First-principles data

MgTi$_2$Ir$_2$ (P4/mbm), (101) surface, 10.9 Å thick layer
functional: r²SCAN+SOC
remark: doubtful: it includes the strain energy of another functional's geometry
surface energy γ: 2.10 J/m2

YGaGe (I4$_1$md)
functional: r2SCAN
ε$_1$ at 633 nm: -1.6
imaginary part of the dielectric function at 633 nm: 22

Ba$_2$Cu$_2$CrF$_{12}$ (P-1)
functional: r²SCAN+U
EFG tensor eigenvalue V$_{zz}$ for Ba: -2.94 ×10²¹ V/m²
Ba-site field-gradient asymmetry parameter: 0.80
absolute value of eQV_zz/h at the barium nucleus: 16.8 MHz
highest NQR transition frequency for Ba: 9.24 MHz
EFG tensor eigenvalue V$_{zz}$ for Cu: -19.3 ×10²¹ V/m²
Cu-site field-gradient asymmetry parameter: 0.75

Cs$_2$TeF$_4$Br$_2$ (I4/mmm)
functional: PBEsol
remark: doubtful
direction-averaged hole mass m$_h$ (harmonic mean): 1.105 m_0

NiPt (P1)
functional: HSE06
calculated VBM–CBM gap: 0.00 eV
measured: Pt0.5Ni0.5 (alloy, disordered fcc, Fm-3m): band gap = 0 eV (a metal, no gap)

WRuAg$_2$ (Cmcm)
functional: HSE06
average volume per atom: 15.8 Å³/atom

CaMgSe$_2$ (R-3m), substitutional F impurity at the Se site (F$_\text{Se}$)
functional: r²SCAN with HSE06 band edges
ZPL position for hole capture by a center of charge 0: 3.09 eV
lattice relaxation energy for hole capture by the 0 charge state: 0.86 eV
mean phonon energy of the q → q + 1 hole-capture transition with q = 0: 28 meV
lower-bound estimate of the Huang–Rhys parameter S for hole trapping in charge state 0: 30.6
classical barrier for nonradiative hole capture in charge state 0: 1.43 eV
luminescence band maximum for radiative capture of a hole by the defect with charge 0: 2.22 eV

MgZnGeO4 (P4122)
functional: HSE06
net spin moment: 0.00 Bohr magnetons per atom

PtAgBi (F-43m)
functional: r2SCAN
CIE L*: 71
CIELAB a*: 8
CIE b*: -2
C* (CIELAB color): 8

KBi(SO$_4$)$_2$ (R32)
functional: r2SCAN
VB1–VB2 splitting: 0.00 eV

Bi$_2$Zr$_2$O$_7$ (bismuth zirconate) (P2$_1$)
functional: r2SCAN
nearest-neighbour Zr–O distance: 2.03 Å
nearest-neighbour Bi–O distance: 2.13 Å

Mn2NiAl3 (P4/mmm)
functional: SOGGA
enthalpy of formation: -0.38 eV atom⁻¹

La$_2$Ir$_3$CuAl$_4$ (P-4m2)
functional: r2SCAN
Fermi-level DOS including spin-orbit effects: 0.67 per eV per atom
SOC-corrected cohesive energy: 5.30 eV atom⁻¹

CoTeO3 (Pnma)
functional: r²SCAN+U shifted to the HSE06 gap
static refractive index n(0): 2.20
high-frequency dielectric constant: 4.83
real refractive index (589 nm): 2.26
birefringence Δn at long wavelengths: 0.126
birefringence at 589 nm: 0.135
reciprocal dispersive power: 26

SrLaAlO$_4$ (lanthanum strontium aluminate) (I4mm), calculated at 600 K
functional: r2SCAN
lattice thermal conductivity (κ$_l$) along [100]: 5.1 W m-1 K-1
phonon thermal conductivity along b: 5.1 W m-1 K-1
κ$_{lat}$ (c axis): 3.9 W m-1 K-1

Ba$_2$TeSe$_5$ (Cm), electron transport
functional: HSE06 with spin–orbit coupling
largest ratio of power factor to scattering time at 300 K: 21 ×10¹⁰ W/(m K² s)
largest ratio of power factor to scattering time at 600 K: 59 ×10¹⁰ W/(m K² s)
largest ratio of power factor to scattering time at 900 K: 97 ×10¹⁰ W/(m K² s)

Ca$_3$Zn$_2$Ge$_4$ (C2/m)
functional: r2SCAN
Ca 3d partial density of states at the Fermi level per eV per Ca atom: 0.15
Zn 3d partial density of states at the Fermi level per eV per Zn atom: 0.007
Ge 4s partial density of states at the Fermi level per eV per Ge atom: 0.029
Ge 4p partial density of states at the Fermi level per eV per Ge atom: 0.20

Pb$_5$Si$_3$ (Amm2)
functional: HSE06
lowest zone-center optical phonon frequency (negative if imaginary): -26.85 1/cm

CsCl-type NdCd
functional: PBEsol
volumetric mass density: 7.731 g/cm^3
mean nearest-neighbor separation: 3.296 Å
length of lattice vector a: 3.806 Å
avg. distance from Cd to its 8 NNs: 3.296 Å
measured: a = 3.82 Å (powder X-ray diffraction)

TiCo$_2$Cu (P4/mmm)
functional: r2SCAN
net spin moment: 0.22 Bohr magnetons per atom

CsAs$_2$S$_4$ (P-1)
functional: r²SCAN+rVV10 shifted to the HSE06 gap
principal refractive index at 589 nm (26° from b): 2.37
refractive index at 589 nm nearly parallel to a*: 3.06
n at 589 nm along the indicatrix axis 26° from the crystallographic c axis: 3.25

YScAl$_2$N$_4$ (R3m), (11-20) surface, 7.8 Å thick layer
functional: HISS
remark: doubtful: it includes the strain energy of another functional's geometry
surface energy γ: 2.35 J/m2

Sc$_2$Po$_3$ (C2/m)
functional: r²SCAN+rVV10
3d-projected electron count per Sc site in the occupied bands: 1.7
centre of gravity of the occupied Sc 3d states with respect to the Fermi energy: -2.50 eV
6p-projected electron count per Po site in the occupied bands: 4.6
centre of gravity of the occupied Po 6p states with respect to the Fermi energy: -2.73 eV

GaCu2DySr2O7 (Ima2)
functional: r²SCAN+U
EFG tensor eigenvalue V$_{zz}$ for Sr: -3.24 ×10²¹ V/m²
Sr-site field-gradient asymmetry parameter: 0.52
absolute value of eQV_zz/h at the strontium nucleus: 23.9 MHz
highest NQR transition frequency for Sr: 3.90 MHz
EFG tensor eigenvalue V$_{zz}$ for Cu: -9.57 ×10²¹ V/m²
Cu-site field-gradient asymmetry parameter: 0.04

BaFe(AsO$_4$)$_2$ (C2/m)
functional: r²SCAN+U
EFG tensor eigenvalue V$_{zz}$ for As: -5.88 ×10²¹ V/m²
As-site field-gradient asymmetry parameter: 0.95
absolute value of eQV_zz/h at the arsenic nucleus: 44.2 MHz
highest NQR transition frequency for As: 25.2 MHz

CoSbS$_3$ (Pnma), Co on the Sb site (Co$_\text{Sb}$), at the chemical potential limit most favorable to the defect
functional: r²SCAN with HSE06 band edges
defect formation energy of the 0 charge state for E$_F$ at the valence band edge: 1.15 eV
defect formation energy of the -1 charge state for E$_F$ at the valence band edge: 1.66 eV
defect formation energy of the -2 charge state for E$_F$ at the valence band edge: 2.38 eV

In(110)/Th(100)
functional: r²SCAN+rVV10
work of separation (WoS): 2.14 J/m2
closest atomic contact across the interface: 3.24 Å
ΔΦ (In relative to Th): 0.499 eV

LaVMn$_2$ (P4/nmm)
functional: r2SCAN
average volume per atom: 19.7 Å³/atom

amorphous HfAl2O5, Ta on Hf's site, mean over sites
functional: HSE06
remark: this method missed its lab check; a learned potential made the glass; only 2 of 6 sites gave a value
vertical defect level above E$_v$, charge state 0 to -1: 6.33 eV
vertical (Franck–Condon) 0 → -1 transition level below the CBM: -0.40 eV

rock salt baria, pressure: 4 GPa
functional: LDA
remark: without LO-TO splitting
top zone-centre optical mode: 110 1/cm
measured: BaO (Fm-3m) at ambient pressure: highest zone-centre phonon = 146 cm⁻¹ (infrared TO mode)

FeRh2S4 (P-1), on the lattice of FeRh2Se4
functional: r2SCAN
calculated VBM–CBM gap: 0.38 eV

Na$_3$Sn$_2$ClF$_6$ (R-3c), substitutional Mg impurity at the Na site (Mg$_\text{Na}$), Wyckoff 6b, (x, y, z) = (0, 0, 0)
functional: r²SCAN with HSE06 band edges
ε(+/0) − E$_v$: 3.03 eV
E$_c$ − ε(+/0): 1.21 eV